Simulation summary

formula; space group; case; theory; remark; result; lab value
TlYS2; R-3m; -; DFT (r2SCAN); -; "electronic part of the relative permittivity (εel) 6.49; lowest optical phonon frequency 47 cm⁻¹; highest phonon frequency 309 cm⁻¹"; -
TiTaSi2; P4/mmm; on the lattice of TiTaAl2; LAK; doubtful; ⟨vF⟩ 4.707 10⁵ m/s; -
Mn2GaSi (100); Pmn21; t_film = 5.8 Å; DFT-LDA; -; "density of states within about 0.2 eV of the Fermi energy 0.637 states/eV per atom; degree of spin polarisation around EF -54.63 %; largest local magnetic moment (spin contribution) 3.415 μ_B"; -
C15 ZrMo2; Fd-3m; at 10 GPa; vdW-DF-C09; -; density of states within about 0.2 eV of the Fermi energy 0.529 states/eV per atom; -
Ca2PdH4; I4/mmm; -; DFT (r2SCAN); -; electron-phonon resistivity at 300 K 16.4 μΩ·cm; -
CsTlTiO3; Cmcm; -; HSEsol; -; "calculated Eg^dir 4.34 eV; signed distance to the hull of all other phases (positive above) -2 meV atom⁻¹"; -
ZrO2; Pbcn; -; hybrid DFT (HSE06); -; calculated energy band gap 5.97 eV; ZrO2 (phase not stated): band gap 5.8 eV (indirect)
Hf3TaB8; P6/mmm; -; DFT (PBEsol); -; "C33 457.0 GPa; C44 271.4 GPa; maximum zone-centre vibrational frequency of the computational cell 818.1 cm⁻¹; enthalpy of mixing ΔH_mix from the P6/mmm end members HfB2 and TaB2 -8.843 meV atom⁻¹; Poisson's ratio from the Hill-averaged bulk and shear moduli 0.161; longitudinal wave velocity of the polycrystalline aggregate 7.199 km/s"; -
Ba3GeSeS4; R3m; -; rev-vdW-DF2; -; signed distance to the hull of all other phases (positive above) 27 meV atom⁻¹; -
lithium hexafluoromanganate(IV); P321; -; r2SCAN+U; -; E_f -2.90 eV per atom; -
B3 zinc oxide; -; +1.5% (111) biaxial strain; DFT (PBEsol); -; mean atomic volume 12.0 Å³/atom; unstrained ZnO (P63mc): volume 11.90 Å³/atom (293 K, diffraction)
copper(I) iodide; Cmcm; -; an optimally tuned hybrid (PBE-based, with a spin-orbit correction); -; calculated optimally tuned hybrid-functional separation between the lowest direct gap and the fundamental gap 0.00 eV; -